Formula  Symmetry  System  measured  Theory  Remark  Result
tetragonal TaHf<sub>4</sub>N<sub>4</sub>  I4/m, tetragonal  -  -  r2SCAN  -  formation enthalpy -1.63 eV per atom
Fe2Ir9Zn  P4/mmm  -  -  r2SCAN  -  DOS at E<sub>F</sub> with SOC 0.88 per eV per atom; cohesive energy with SOC 5.74 eV per atom
IrGaGe  F-43m  on the lattice of CoGaGe  -  SevenNet-l3i5 (machine-learned potential)  without LO-TO splitting  highest-frequency Γ mode without LO–TO splitting 237 cm^-1
AgCuMgGeTe4  I-4  (101) surface  -  r2SCAN+rVV10  may be polar  surface energy σ 0.51 J/m^2
wurtzite ZnS  P63mc  at 600 K  -  r2SCAN  -  median free path of the heat carriers 140 nm; median v<sub>g</sub> of heat-carrying phonons 2.7 km s⁻¹; median lifetime of the phonons responsible for heat conduction 44 ps
glassy GeAsTe (atomic ratio Ge:As:Te = 44:20:36)  -  -  -  r2SCAN+rVV10  a learned potential made the glass; its conductivities tend to be high  minimum thermal conductivity at 300 K (Cahill-Pohl model) 0.33 W/(m K); high-temperature amorphous limit of thermal conductivity (Cahill–Pohl) 0.34 W/(m K); longitudinal acoustic (LA) sound velocity v<sub>LA</sub> 2.73 km s⁻¹; S-wave velocity 1.51 km s⁻¹
tetragonal Rh<sub>9</sub>CoV<sub>2</sub>  P4/mmm, tetragonal  -  -  r2SCAN  -  largest on-site spin moment (sphere-integrated) 2.26 μB
monoclinic La<sub>6</sub>Sb<sub>3</sub>Se<sub>2</sub>S  C2/m, monoclinic  uniaxial [010] strain of -1.5%  -  CHGNet 0.3.0 (machine-learned potential)  without LO-TO splitting  highest-frequency Γ mode without LO–TO splitting 166 cm^-1
orthorhombic NiSr<sub>2</sub>Si  Amm2, orthorhombic  -  -  r2SCAN  -  Ni-site V<sub>zz</sub> -5.35 ×10²¹ V/m²; quadrupole asymmetry parameter for nickel 0.40; Ni NQCC (absolute value) 21.0 MHz; Ni NQR frequency ν<sub>NQR</sub> (highest line) 10.8 MHz; Si-site V<sub>zz</sub> -4.85 ×10²¹ V/m²; quadrupole asymmetry parameter for silicon 0.17
hexagonal GaNb<sub>4</sub>C<sub>2</sub>P  P-6m2, hexagonal  -  -  PET-MAD-S 1.6 (machine-learned potential)  -  V/N 14.1 Å³/atom
magnetoplumbite-type Ga<sub>12</sub>SrO<sub>19</sub>  -  -  -  HSE06  -  theoretical bandgap energy 3.99 eV
tetragonal Y<sub>2</sub>PSb  P4/mmm, tetragonal  -  -  LDA (VWN)  -  density of states N(E) averaged over approximately E<sub>F</sub> ± 0.2 eV 0.113 states/eV per atom
monoclinic La<sub>4</sub>N<sub>2</sub>TeSe<sub>2</sub>  C2/m, monoclinic  -  -  r2SCAN and r2SCAN+rVV10  -  electronic contribution to the dielectric constant 6.69; ionic contribution to the dielectric constant 10.8; optical index n 2.59; birefringence magnitude 0.143; sub-bandgap reflectance 0.196; clamped-ion polarisability 39.8 Å³ per formula unit
Ba2TiO4  P21/c  Sm on Ba's site, site 4e at 0.03 -0.0 0.3, in the growth that favours it most  -  r2SCAN with HSE06 band edges  -  formation energy (charge +1, Fermi level at VBM) -3.67 eV; formation energy (charge -2, Fermi level at VBM) 11.73 eV; formation energy (charge -3, Fermi level at VBM) 17.83 eV
triclinic ZrS<sub>4</sub>Cl<sub>6</sub>  P-1, triclinic  -  -  r2SCAN+rVV10  -  electron effective mass at 18° from the c axis 10 m_0; conduction-band effective mass 19° off the ac-plane normal 23 m_0; electron effective mass along a direction 15° from [100] 32 m_0
monoclinic WN  Cm, monoclinic  -  -  r2SCAN  -  density of states at the Fermi level 0.10 per eV per atom
pseudowollastonite-type BaGeO<sub>3</sub>  -  O interstitial (O<sub>i</sub>), at the chemical potential limit most favorable to the defect  -  r2SCAN with HSE06 band edges  -  defect formation enthalpy with the Fermi energy at midgap 2.24 eV
orthorhombic ZnVZr  Imm2, orthorhombic  -  -  r2SCAN  -  V/N 16.7 Å³/atom
rhombohedral Sc  R-3m, rhombohedral  -  Sc (P63/mmc): volume = 24.97 Å³/atom (diffraction)  r2SCAN  -  V/N 24.9 Å³/atom
tetragonal Zn<sub>3</sub>La<sub>2</sub>Mg  P4/mmm, tetragonal  -  -  SCAN+rVV10  -  density of states N(E) averaged over approximately E<sub>F</sub> ± 0.2 eV 0.763 states/eV per atom
orthorhombic InZn<sub>5</sub>Ca<sub>6</sub>  Cmmm, orthorhombic  -  -  r2SCAN  -  density of states at the Fermi level 0.60 per eV per atom
monoclinic HfO2  P21/c  Zr on Hf's site next to interstitial Li  -  HSE06  some electrons of Zr_Hf–Li_i(0) may be the host's own  E(+1/0) - E<sub>VBM</sub> 5.15 eV; E<sub>CBM</sub> - E(+1/0) 0.54 eV
orthorhombic CoVAs  Pnma, orthorhombic  -  -  r2SCAN  -  largest on-site spin moment (sphere-integrated) 1.70 μB; E(best non-AM order) − E(best AM order) -79 meV per magnetic atom
monoclinic UK<sub>5</sub>O<sub>5</sub>  C2/m, monoclinic  -  -  r2SCAN+U  -  minimum U–O interatomic distance 2.10 angstrom; minimum K–O interatomic distance 2.58 angstrom
tetragonal Ru<sub>4</sub>LaP<sub>4</sub>  P4/mmm, tetragonal  -  -  r2SCAN  -  ρλ figure of merit along the worst transport axis 27.6 ×10⁻¹⁶ Ω m²
trigonal InScAg<sub>2</sub>O<sub>4</sub>  P-3m1, trigonal  absolute temperature 300 K  -  r2SCAN  -  median free path of the heat carriers 75 nm; median v<sub>g</sub> of heat-carrying phonons 3.2 km s⁻¹; median lifetime of the phonons responsible for heat conduction 24 ps
tetragonal VNbSr<sub>2</sub>O<sub>6</sub>  I4/m, tetragonal  -  -  GW (G0W0@HSE06)  -  theoretical bandgap energy 1.91 eV
Ni$_{6}$IrPd  P4/mmm  -  -  r2SCAN  -  minimum Ni–Ir interatomic distance 2.53 angstrom; smallest nickel–nickel separation d<sub>min</sub> 2.53 angstrom; minimum Ni–Pd interatomic distance 2.55 angstrom
amorphous C50H50 at 2.340 g/cm³  -  -  -  r2SCAN+rVV10  a learned potential made the glass  modulus of elasticity in tension 330 GPa; average coordination number 3.84; mean bond length 1.492 angstrom; E<sub>form</sub> 0.198 eV per atom; pressure (−Tr(σ)/3) 36 GPa
orthorhombic InZnGdTe<sub>3</sub>  Cmcm, orthorhombic  -  -  r2SCAN+rVV10  -  theoretical smallest direct band-gap energy E<sub>g</sub>,dir 1.28 eV; theoretical electronic band gap E<sub>g</sub> with SOC included 1.11 eV
KNaCdSnS4  I-4  -  -  r2SCAN+D3(BJ)-ATM  -  CBM effective mass 0.31 m_0
HfIr2Zn  Fm-3m  -  -  r2SCAN  -  Hf 5d PDOS per atom integrated over occupied states 3.1; occupied Hf 5d band center relative to the Fermi level -3.86 eV; Ir 5d PDOS per atom integrated over occupied states 8.1; occupied Ir 5d band center relative to the Fermi level -3.41 eV; Zn 3d PDOS per atom integrated over occupied states 10; occupied Zn 3d band center relative to the Fermi level -7.55 eV